Calculated properties

## cubic AgBr(100) on top of orthorhombic BaNb2O6(021), fit 2
r²SCAN+rVV10 results
work of separation: 0.515 J/m²
shortest distance across: 2.29 Å
interface dipole: 0.278 eV

## monoclinic Rb3Pr2NdO6 (C2/m)
r2SCAN results
mean Bader basin volume (Rb): 24.7 Å³
mean Bader basin volume (Pr): 18.1 Å³
mean Bader basin volume (Nd): 17.4 Å³
mean Bader basin volume (O): 17.0 Å³

## rhombohedral Cs4NaCe3Te8 (R-3m)
r²SCAN+rVV10 results
largest spin moment within a sphere: 0.66 μB

## monoclinic Pt(HF2)F4 (C2/m)
r²SCAN+rVV10 results
largest spin moment within a sphere: 0.36 μB

## monoclinic ZnCoF4 (P21/c), at 300 K
r²SCAN+U results
frequency below which heat is carried (50%): 83 cm-1
frequency below which heat is carried (90%): 201 cm-1

## tetragonal Ta2NbGa2 (P4/mbm)
PBEsol results
calculated band gap: 0.00 eV

## orthorhombic ZrTa14W (Cmmm)
r2SCAN results
volume: 18.1 Å³ per atom

## orthorhombic SrCa4Mg2 (Cmmm)
r2SCAN results
field gradient Vzz (Sr): -1.44 ×10²¹ V/m²
field gradient's asymmetry (Sr): 0.67
quadrupole coupling size (Sr): 10.6 MHz
highest NQR line (Sr): 1.71 MHz
field gradient Vzz (Mg): 1.16 ×10²¹ V/m²
field gradient's asymmetry (Mg): 0.17

## tetragonal SrWO4, at 600 K
r2SCAN results
median free path (heat carriers): 8.7 nm
median speed (heat carriers): 2.2 km/s
median lifetime (heat carriers): 3.6 ps

## α-Sm (R-3m)
optB86b-vdW results
remark: 4f moments left out
spin moment of Sm: 0.00 μB
expt.: ordered moment = 0.1 μB (rhombohedral, for Sm)

## CrFe2Ni9 (P4/mmm)
PBEsol+DMFT results
largest lasting moment of a d shell in the paramagnet: 2.787 μB
largest instantaneous moment of a d shell: 3.270 μB

## monoclinic MnNi6Rh2 (C2/m)
r2SCAN results
site moments (Mn): 3.56 μB
site moments (Rh): 0.63 μB

## CsCl-type CoSi (Pm-3m)
r2SCAN results
lattice constant a: 2.764 Å
density: 6.845 g/cm³
mean distance to the nearest neighbour: 2.393 Å
mean distance from Si to its 8 nearest neighbours: 2.393 Å
expt.: CoSi (B20, P213): density = 6.5 g/cm³

## rhombohedral HfN(01-12) (R-3m)
PBEsol results
work function: 3.42 eV
expt.: HfN (Fm-3m): work function = 3.7 eV

## triclinic ordered In0.5Ga1.5O3 (P-1), N_O defect, site 2i at 0.46 0.35 0.93
r²SCAN with HSE06 band edges results
zero phonon line (electron capture at charge 0): 1.89 eV
relaxation energy (electron capture at charge 0): 0.97 eV
mean phonon energy (electron capture at charge 0): 57 meV
lower bound on the Huang Rhys factor (electron capture at charge 0): 16.9
classical barrier to nonradiative capture (electron capture at charge 0): 0.22 eV
emission peak if radiative (electron capture at charge 0): 0.92 eV

## monoclinic C7H3F2P (P21/m)
r²SCAN+D3(BJ) results
electron effective mass: 2.68 electron masses

## cubic GaAs(110) on top of cubic antiperovskite Ca3PN(110)
r²SCAN+rVV10 results
work of separation: 0.57 J/m²
shortest distance across: 2.86 Å
interface dipole: 2.31 eV

## orthorhombic Ag2HgSiS4 (Pmn21)
r2SCAN results
rms displacement along one axis at 0 K (Ag): 0.057 Å
rms displacement along one axis at 0 K (Hg): 0.049 Å
rms displacement along one axis at 0 K (Si): 0.049 Å
rms displacement along one axis at 0 K (S): 0.054 Å

## trigonal CaMgNiF6 (P-31c), at 300 K
r²SCAN+U results
lattice thermal conductivity: 7.3 W/(m K)
isotopically pure lattice thermal conductivity: 7.4 W/(m K)
lattice thermal conductivity in 100 nm grains: 5.3 W/(m K)
lattice thermal diffusivity: 2.7 mm²/s
isochoric heat capacity: 2.76 MJ/(m³ K)
heat capacity weighted anharmonic linewidth percent of frequency: 1.6

## monoclinic Lu3BiO3 (C2/m)
HSE06+SOC results
undoped conductivity over relaxation time (300 K): 0.0010 ×10¹⁸ per Ω m s
undoped conductivity over relaxation time (600 K): 0.26 ×10¹⁸ per Ω m s
undoped conductivity over relaxation time (900 K): 1.9 ×10¹⁸ per Ω m s

## monoclinic BiInO3 (Cm)
HSE06 results
volume: 16.4 Å³ per atom
expt.: BiInO3 (Pna21): volume = 13.99 Å³/atom (diffraction)

## orthorhombic Hf4Co2NiPd (Pmm2), 2 + 2 superlattice
LDA results
remark: doubtful: it includes the strain energy of another functional's geometry
formation energy: -0.53 eV per atom

## orthorhombic Ba2FeS3 (Pnma), at 600 K
r²SCAN+rVV10 results
median free path (heat carriers): 16 nm
median speed (heat carriers): 2.2 km/s
median lifetime (heat carriers): 6.4 ps

## tetragonal LaUO2I2 (P4mm)
r²SCAN+rVV10 results
sizes of spin moments (with spin-orbit coupling, U): 2.22 μB